DFT results

compound, space group, experiment, functional, result
Pd3Ca2, "Immm, no. 71", -, r²SCAN+rVV10, shear modulus 29 GPa; Young's modulus 78 GPa
Os3Mn, "Pmmm, no. 47", -, r²SCAN, shear modulus 202 GPa; Young's modulus 501 GPa
HfCu2SeS2, "C2/m, no. 12", -, r²SCAN, shear modulus 23.8 GPa; Young's modulus 62.0 GPa; Poisson ratio 0.30; density 6.25 g/cm³; hydrostatic bulk modulus 46.0 GPa; universal anisotropy index 1.2
ZnO2F2, "P2/c, no. 13", -, r²SCAN+rVV10, shear modulus 11.6 GPa; Young's modulus 30.3 GPa; Poisson ratio 0.30; density 3.36 g/cm³; hydrostatic bulk modulus 19.8 GPa; universal anisotropy index 7.2
Cu2SrO3, "Cmmm, no. 65", -, r²SCAN, shear modulus 52.2 GPa; Young's modulus 135 GPa; Poisson ratio 0.29; density 5.51 g/cm³; hydrostatic bulk modulus 89.6 GPa; universal anisotropy index 3.3
Al2Cu3PdZr2, "P3m1, no. 156", -, r²SCAN, shear modulus 69.7 GPa; Young's modulus 180 GPa; Poisson ratio 0.29; density 7.02 g/cm³; hydrostatic bulk modulus 142 GPa; universal anisotropy index 0.06
elemental phosphorus, "P-3m1, no. 164", "P (A17 orthorhombic, Cmce): bulk modulus = 29.8 GPa (300 K, high-pressure powder XRD in diamond anvil cell); P (P4 molecular solid): density = 1.82 g/cm³ (298 K); P (plastic crystal phase): shear modulus = 1.8 GPa; P (white, I-43m): Young's modulus = 4.61 GPa, Poisson's ratio = 0.335", r²SCAN+rVV10, shear modulus 29.3 GPa; Young's modulus 68.3 GPa; Poisson ratio 0.16; density 2.38 g/cm³; hydrostatic bulk modulus 17.3 GPa; universal anisotropy index 11
UNa2F8, "I4/mmm, no. 139", -, r²SCAN, shear modulus 12.2 GPa; Young's modulus 32.1 GPa; Poisson ratio 0.31; density 4.58 g/cm³; hydrostatic bulk modulus 25.1 GPa; universal anisotropy index 2.9
Mn4WV, "F-43m, no. 216", -, r²SCAN, shear modulus 110 GPa; Young's modulus 261 GPa; Poisson ratio 0.19; density 9.91 g/cm³; hydrostatic bulk modulus 141 GPa; universal anisotropy index 0.04
ScTlTe2, "R-3m, no. 166", -, r²SCAN+rVV10, shear modulus 23.8 GPa; Young's modulus 59.4 GPa; Poisson ratio 0.25; density 6.73 g/cm³; hydrostatic bulk modulus 39.2 GPa; universal anisotropy index 1.1
ZnV4GeC2, "P-6m2, no. 187", -, r²SCAN, shear modulus 113 GPa; Young's modulus 280 GPa; Poisson ratio 0.24; density 6.43 g/cm³; hydrostatic bulk modulus 181 GPa; universal anisotropy index 0.08
AlIrSi, "Pmn2_1, no. 31", -, r²SCAN, shear modulus 90.0 GPa; Young's modulus 235 GPa; Poisson ratio 0.31; density 9.55 g/cm³; hydrostatic bulk modulus 200 GPa; universal anisotropy index 0.35
CoFe4Th, "P-6m2, no. 187", -, r²SCAN, shear modulus 61 GPa; Young's modulus 159 GPa
Ir4RhNb, "Cmmm, no. 65", -, r²SCAN, shear modulus 195 GPa; Young's modulus 489 GPa; Poisson ratio 0.25; density 18.3 g/cm³; hydrostatic bulk modulus 330 GPa; universal anisotropy index 0.27
InPd9Mn2, "P4/mmm, no. 123", -, r²SCAN, shear modulus 51.2 GPa; Young's modulus 139 GPa; Poisson ratio 0.36; density 10.8 g/cm³; hydrostatic bulk modulus 161 GPa; universal anisotropy index 1.4
Ga2Ca5Sb, "I4/mcm, no. 140", -, r²SCAN, shear modulus 24.3 GPa; Young's modulus 59.2 GPa; Poisson ratio 0.22; density 3.27 g/cm³; hydrostatic bulk modulus 34.7 GPa; universal anisotropy index 0.55
GeSiO4, I-4, -, r²SCAN, shear modulus 25.2 GPa; Young's modulus 58.2 GPa; Poisson ratio 0.16; density 2.98 g/cm³; hydrostatic bulk modulus 26.6 GPa; universal anisotropy index 0.83
CrMn3O6, "Ia-3, no. 206", -, r²SCAN, shear modulus 85 GPa; Young's modulus 223 GPa
AlMn2, "I4/mmm, no. 139", -, r²SCAN, shear modulus 76.3 GPa; Young's modulus 177 GPa; Poisson ratio 0.16; density 5.61 g/cm³; hydrostatic bulk modulus 86.5 GPa; universal anisotropy index 0.84
FeYF5, "C2/c, no. 15", -, r²SCAN+U, shear modulus 33.2 GPa; Young's modulus 89.0 GPa; Poisson ratio 0.34; density 3.78 g/cm³; hydrostatic bulk modulus 91.5 GPa; universal anisotropy index 4.2
Zr2Ir, Pnma, -, r²SCAN, shear modulus 41 GPa; Young's modulus 112 GPa
beta-tellurium(VI) oxide, -, density = 5.07 g/cm³, r²SCAN, shear modulus 116 GPa; Young's modulus 259 GPa; Poisson ratio 0.12; density 6.32 g/cm³; hydrostatic bulk modulus 104 GPa; universal anisotropy index 2.6
ScAlHf2N2, P63/mmc, -, r²SCAN, shear modulus 133 GPa; Young's modulus 319 GPa
isoferroplatinum (Pt3Fe), -, "density = 18.41 g/cm³ (isoferroplatinum, calculated from X-ray cell)", r²SCAN, shear modulus 95.6 GPa; Young's modulus 254 GPa; Poisson ratio 0.33; density 18.2 g/cm³; hydrostatic bulk modulus 250 GPa; universal anisotropy index 0.38